Within DFT-HSE06, NaLi2AgO2 (Ibam) is found to have a calculated energy band gap of 2.58 eV. Within PBE+SOC, Lu (P63/mmc) is found to have a density of states within about 0.2 eV of the Fermi energy of 1.606 states/eV per atom and a Fermi-surface average of vF of 3.174 10⁵ m/s. Within r2SCAN+rVV10, (HCl)(AsCl4)(Cl2)Cl (#2) is found to have a formation energy ΔEcp relative to the most competing phases of 35 meV/atom. Within HSE06@PBE, AgBiNCl (R3m) (at 2 GPa) is found to have a calculated lowest direct band-gap energy E_dir of 2.157 eV. TaVWC2 (#160) (at the lattice parameters of HfVWC2) was studied in DFT-PBEsol, where its calculated energy band gap equals 0.00 eV. Within DFT-r2SCAN, MnP-type platinum monogermanide (anion: Ge) is found to have a ΔE_hydrolysis (to GeH4) of 0.65 eV per H₂O. Within DFT-HSE06, KY2CuS4 (#63) is found to have a calculated direct band gap of 2.05 eV. Within DFT-r2SCAN, Sr19V12O49 (P3) is found to have a calculated density of 3.87 g/cc, a formation energy ΔEcp relative to the most competing phases of 44 meV/atom and a cohesive energy of 5.94 eV per atom. Within DFT-r2SCAN, NdMg4Pt3In (#38) (remark: 4f moments left out) is found to have a net magnetic moment μ of 0.00 Bohr magnetons per atom. Within the Bethe-Salpeter equation (on r2SCAN's bands), CsCuO2 (#63) is found to have an Eb^BSE (lowest singlet exciton) of 1.960 eV, a first bright exciton energy above S1 of 1389 meV, an energy of the first non-dark singlet exciton relative to the lowest singlet of 689 meV, a total oscillator strength of the lowest bright exciton of 7.33 per nm³, a polarization-maximized oscillator strength of the lowest bright excitonic transition of 22.0 per nm³ and a ΔEST of 599.5 meV. Within DFT-r2SCAN, RhOF (F-43m) is found to have an E_f of -1.17 eV per atom. Within DFT-PBEsol, TiSe2 (I41/amd) is found to have a second-order elastic constant C44 of 29.52 GPa, a Poisson's ratio (Voigt–Reuss–Hill average) of 0.203, a polycrystalline P-wave velocity of 4.343 km s⁻¹, a polycrystalline transverse sound velocity of 2.651 km s⁻¹ and a ΘD (elastic) of 314.4 K. Measurements on TiSe2 (hexagonal layered, charge density wave state, P-3m1) find a Debye temperature of 251 K (powder, calorimetric, heat capacity). Y2Te2Se (#166) was studied in r2SCAN+rVV10, where its net magnetic moment μ equals 0.00 Bohr magnetons per atom. Within DFT-r2SCAN, LiNdPb6 (P4/mmm) is found to have a calculated density of 10.08 g/cc, a formation energy ΔEcp relative to the most competing phases of 1 meV/atom and a DOS(EF) of 0.24 per eV per atom. Tl4SrV2O8 (#4) was studied in G₀W₀@r2SCAN (with r2SCAN's spin-orbit coupling added), where its minimum vertical band gap from one-shot GW with spin-orbit coupling equals 3.95 eV and its calculated minimum direct gap minus fundamental gap from G0W0 with spin-orbit coupling equals 0.11 eV. Li3CeSb2 (#164) was studied in DFT-r2SCAN, where its calculated density equals 4.90 g/cc, its formation energy ΔEcp relative to the most competing phases equals -31 meV/atom and its cohesive energy equals 3.30 eV per atom. grumiplucite (Bi2HgS4) (#12) was studied in DFT-r2SCAN, where its calculated density equals 6.75 g/cc, its formation energy ΔEcp relative to the most competing phases equals -15 meV/atom and its cohesive energy equals 2.80 eV per atom. As measured, it has a density of 7.02 g/cm³ (grumiplucite, calculated from X-ray cell). VRuSi (#216) was studied in DFT-r2SCAN, where its ΘD (elastic) equals 306.8 K. Within r2SCAN+rVV10, BaAu2(SO4)4 (#97) is found to have a calculated density of 4.20 g/cc, a formation energy ΔEcp relative to the most competing phases of 21 meV/atom and a cohesive energy of 4.32 eV per atom. Within DFT-r2SCAN, ordered Cs0.5K0.5Sn (#15) is found to have an E_f of -0.38 eV per atom. La2MnN3 (Immm) was studied in DFT-r2SCAN, where its net magnetic moment μ equals 0.00 Bohr magnetons per atom. SrGaSnH (#156) (at the lattice parameters of SrGaGeH) was studied in DFT-PBEsol (remark: doubtful: the gap is so narrow that the bands may be crossed or inverted), where its calculated energy band gap equals 0.04 eV. Within DFT-r2SCAN, Fe2InCrSe6 (#12) is found to have a volume of 25.1 A^3/atom. Zn2NBr (#33) was studied in DFT-r2SCAN, where its high-frequency relative permittivity equals 4.93.